Calculated properties

Crystal, Space group, Case, Theory, Remark, Result, observed
HfK2H6, P-62m, "Sc replacing Hf, in equilibrium with the phases into which the crystal would decompose", r²SCAN with HSE06 band edges, further charges may be stable, formation energy with Fermi level at valence band top (charge +1) 0.20 eV; formation energy with Fermi level at valence band top (charge -1) 4.80 eV, -
NbTaHf, Imma, -, HSE, without LO-TO splitting, highest zone-center phonon 254 cm⁻¹, -
KBe2PuCl8, R-3, -, r²SCAN+rVV10, -, magnetisation 0.20 T, -
BaYSb, P4/nmm, on the lattice of BaCaSb, GGA-PBEsol, doubtful, resistivity from phonons at 300 K (in the basal plane) 208.7 μΩ cm; resistivity from phonons at 300 K (along c) 194.6 μΩ cm; electron-phonon coupling constant λ 0.765; electrons' mean free path at 300 K 1.581 nm, -
RuAl (100)/BaMoO3 (100) junction, -, -, r²SCAN+rVV10, -, work of separation 3.45 J/m²; shortest distance across 2.08 Å; contact potential 1.04 eV, -
Al2Li3, R-3m, -, r²SCAN, -, highest phonon energy 50 meV, -
Al2Ba2Sb3, C2/m, -, HSE, -, theoretical band gap with spin-orbit coupling 0.00 eV, -
In2Eu3P4, Pnnm, -, r²SCAN+rVV10, -, colour CIELAB (L*) 63; colour CIELAB (a*) 0.00; colour CIELAB (b*) -8; colour CIELAB (C*) 8, -
MnLiCsI4, P2_1/m, -, r²SCAN+U+rVV10, -, energy above hull 48 meV/atom; density 4.20 g/cm³; formation energy with spin-orbit coupling -1.225 eV/atom, -
Ruddlesden-Popper Ba2SnO4, I4/mmm, -, r²SCAN, -, vibrational free energy (50 K) 49 meV/atom; vibrational free energy (100 K) 46 meV/atom; vibrational free energy (200 K) 32 meV/atom; vibrational free energy (298 K) 9 meV/atom; vibrational free energy (600 K) -101 meV/atom; vibrational free energy (1000 K) -305 meV/atom, -
CoPt (101)/PbO (100) junction, -, -, r²SCAN+rVV10, this method failed a lab check: work of separation, work of separation 1.03 J/m², -
PbLiSbS3, P2_1/m, -, r²SCAN, -, energy above hull 86 meV/atom; cohesive energy 3.30 eV/atom; density 5.01 g/cm³; formation energy with spin-orbit coupling -0.620 eV/atom, -
amorphous Sn51In41W8 oxide, -, -, r²SCAN+rVV10, a learned potential made the glass, harmonic heat capacity (500 K) 0.421 J/(g K); harmonic heat capacity (600 K) 0.435 J/(g K), -
Y3PTe2, P-3m1, -, r²SCAN, -, density of states within about 0.2 eV of the Fermi level 0.437 states/eV per atom, -
ordered Y3IrTe1.5Se0.5, C2/m, -, r²SCAN+rVV10, -, states at Fermi level with spin-orbit coupling 0.26 per eV per atom, -
a-Al2Zr2O7/single-layer WSe2 stack, -, -, dielectric-dependent PBE0, a learned potential made the glass; this method failed its lab check, theoretical insulator gap 6.333 eV, -
AlCa3Na3Sb4, P6_3mc, -, r²SCAN+rVV10, -, vibrational free energy (50 K) 25 meV/atom; vibrational free energy (100 K) 19 meV/atom; vibrational free energy (200 K) -5 meV/atom; vibrational free energy (298 K) -40 meV/atom; vibrational free energy (600 K) -191 meV/atom; vibrational free energy (1000 K) -451 meV/atom, -
CuAgO2, P6_3/mmc, -, r²SCAN, -, electron effective mass 0.84 electron masses, -
ordered Ga0.5Al1.5O3, R-3, Co replacing Ga, r²SCAN with HSE06 band edges, -, unpaired electrons (charge +3) 3; unpaired electrons (charge +2) 2; unpaired electrons (charge +1) 1; unpaired electrons (charge 0) 0.00; unpaired electrons (charge -1) 3; unpaired electrons (charge -2) 2, -
Ta5Nb5Mo2, C2/m, (11-2) surface, r²SCAN, -, surface energy 2.73 J/m², -
bismuth orthoarsenate, P2_1/c, electron carriers, r²SCAN+SOC, -, Seebeck coefficient at 600 K (doping 1e+18 per cm³) -669 μV/K; Seebeck coefficient at 600 K (doping 1e+19 per cm³) -471 μV/K; Seebeck coefficient at 600 K (doping 1e+20 per cm³) -277 μV/K; Seebeck coefficient at 600 K (doping 1e+21 per cm³) -104 μV/K, -
rock-salt tin monotelluride, Fm-3m, -, HSE06+D3, -, volume 30.3 Å³ per atom, volume = 31.55 Å³/atom (diffraction)
PtIrMg4La2, Amm2, 193Ir Mössbauer spectrum, r²SCAN, -, isomer shift against Ir metal (Ir) 1.72 mm/s, -
PtSbS, P2_13, -, GGA-PBEsol, -, volume 19.7 Å³ per atom, -
tetrafluorogermane, I-43m, -, r²SCAN+rVV10, -, theoretical band gap 6.14 eV, -
GdZnAsO, P4/nmm, "(101) surface, ending in Gd over ZnO", r²SCAN, -, filled surface states above valence top 0.12 eV; tensile surface stress averaged over directions 0.5 N/m, -
AgNiAs2, P-3m1, -, r²SCAN, -, shear modulus 19.6 GPa; Young's modulus 55.3 GPa; Poisson ratio 0.41; density 7.67 g/cm³; hydrostatic bulk modulus 102 GPa; universal anisotropy index 2.2, -
AgCuAl2Te4, I-42m, "Al vacancy, in the growth that favours it most", r²SCAN+rVV10 with HSE06 band edges, further charges may be stable, formation energy with Fermi level at valence band top (charge -2) 2.35 eV; formation energy with Fermi level at valence band top (charge -3) 3.52 eV, -
ZrVPd6, P4/mmm, -, r²SCAN+SOC, -, spin magnetisation 0.16 T, -
HfLa2CaO6, R3, -, r²SCAN, signs depend on the cell's orientation, piezoelectric strain coefficient (d11) -0.6 pC/N; piezoelectric strain coefficient (d14) -0.5 pC/N; piezoelectric strain coefficient (d15) -9.1 pC/N; piezoelectric strain coefficient (d22) -0.9 pC/N; piezoelectric strain coefficient (d31) 1.5 pC/N; piezoelectric strain coefficient (d33) -19.0 pC/N, -
BiAgCa, P6_3mc, "Ag self-interstitial, in the growth that favours it most", r²SCAN+rVV10 with HSE06 band edges, -, formation energy with Fermi level in mid gap 1.44 eV, -
Mg3Cd2HgSe6, P3m1, at 8 GPa, GGA-PBEsol, -, volume 24.1 Å³ per atom, -